Computed values

r2SCAN meta-GGA run on monoclinic KCr3S5 in C2/m finished: density = 3.42 g/cm³, energy above competing phases = -2 meV/atom, cohesive energy = 4.08 eV/atom
r2SCAN+U run on triclinic Ac2MoSbO8 in P-1 finished: net moment = 0.00 μB per atom
r2SCAN+rVV10 run on cubic Laves phase HfMo2(111) on a triclinic CaGe2O5(010) substrate (remark: this method failed a lab check: work of separation) finished: work of separation = 2.78 J/m²
r2SCAN meta-GGA run on LaAlO3 in Cmcm finished: volume = 14.8 Å³ per atom [lab value: LaAlO3 (Pm-3m): volume = 11.08 Å³/atom (diffraction)]
r2SCAN meta-GGA run on tetragonal Sc4MgCu in P4/mmm finished: absorption of a small sphere in water (400 to 700 nm) = 23 μm²/μm³, absorption of a small sphere in water (700 to 1350 nm) = 7.1 μm²/μm³
r2SCAN+SOC run on orthorhombic Ga2Se2S in Imm2 finished: r2SCAN gap with the coupling = 1.85 eV
DFT-LDA run on rhombohedral Sn3Se4 in R-3m finished: density of states within about 0.2 eV of the Fermi level = 0.463 states/eV per atom
r2SCAN+rVV10 run on monoclinic BiSb3S6 in P21/m, (10-1) slab, Sb termination above S and S finished: tensile surface stress averaged over directions = 0.5 N/m
r2SCAN and r2SCAN+rVV10 run on AcCl3 in P63/m finished: highest polar longitudinal frequency = 234 cm-1
r2SCAN meta-GGA run on tetragonal Nb2FeB2 in P4/mbm, (310) slab finished: surface energy = 3.23 J/m²
r2SCAN+rVV10 run on Rb2NaInBr6 in I4/m finished: energy above hull = 6 meV/atom, cohesive energy = 3.02 eV/atom, density = 4.04 g/cm³
r2SCAN meta-GGA run on orthorhombic Rb2PdP2 in Cmcm, (100) slab, 6.5 Å thick layer finished: mean distance to the nearest neighbour = 2.659 Å, distance between the film's outermost nuclei = 6.451 Å, shortest distance between two atoms = 2.176 Å